Crystal; Symmetry; Case; Functional; Result
Zr4V4SiGe3; I4mm; -; PET-MAD-S 1.6 (machine-learned potential); V/N 16.8 A^3/atom
FeAlSi; I4mm, tetragonal; -; the RPA on formation and cohesion (on r2SCAN's orbitals); "RPA atomization energy per atom 4.17 eV/atom; E_f (RPA) -0.202 eV/atom"
Ca2MoF8; C2/m, monoclinic; T = 300 K; r2SCAN+U; "median group velocity v_g of the heat carriers in the most thermally resistive direction 1.8 km/s; median lifetime of heat-carrying phonons along the direction of lowest thermal conductivity 9.9 ps"
CH8CuN2O5P2; C2/c, monoclinic; -; r2SCAN+rVV10; "effective density of states at the valence band edge at 300 K 2.2e+20 cm⁻³; VB1–VB2 splitting in the spin channel of the VBM 0.45 eV; absolute VBM↑–VBM↓ separation 0.55 eV"
Au2ZnSn2; P21/m, monoclinic; -; r2SCAN; "shear modulus 18.4 GPa; elastic modulus (E) 51.0 GPa; Poisson's ratio (μ) 0.39; volumetric mass density 11 g/cm3; bulk modulus 73.3 GPa; elastic anisotropy (universal index) 1.2"
AlSbSe; Cm, monoclinic; lattice parameters set to InSbSe values; rev-vdW-DF2; calculated minimum direct band gap 1.256 eV
Sr2CoZnN; P4/mmm, tetragonal; -; r2SCAN; "d ln M/d ln V 1.28; bulk modulus 56.0 GPa"
monolayer GaTe stacked on monolayer PtSe2; -; -; r2SCAN+rVV10 with HSE06 band edges; E_c(top layer) - E_c(bottom layer) 0.510 eV
α-magnesium antimonide; -; -; HSE06; calculated lowest direct bandgap 1.77 eV
Sn2(SO4)F2·H2O; P21/c, monoclinic; -; r2SCAN+rVV10; "pressure derivative of the band gap -25.2 meV/GPa; calculated bandgap volume deformation potential α_V 0.63 eV; calculated slope of the minimum direct gap vs. ln(V/V_0) 0.60 eV; bulk modulus 24.8 GPa"
Li2Ba2Mg2Al2GeSiN8; P-4, tetragonal; -; PBEsol ΔSCF, scaled to measurement; estimated lowest 4f→5d absorption energy of Ce³⁺ 1.89 eV
Sc4TeSe; P21/m, monoclinic; (100) surface plane, Sc termination above Sc and Se; r2SCAN; site-projected magnetic moment of the outermost Sc atoms 0.18 μB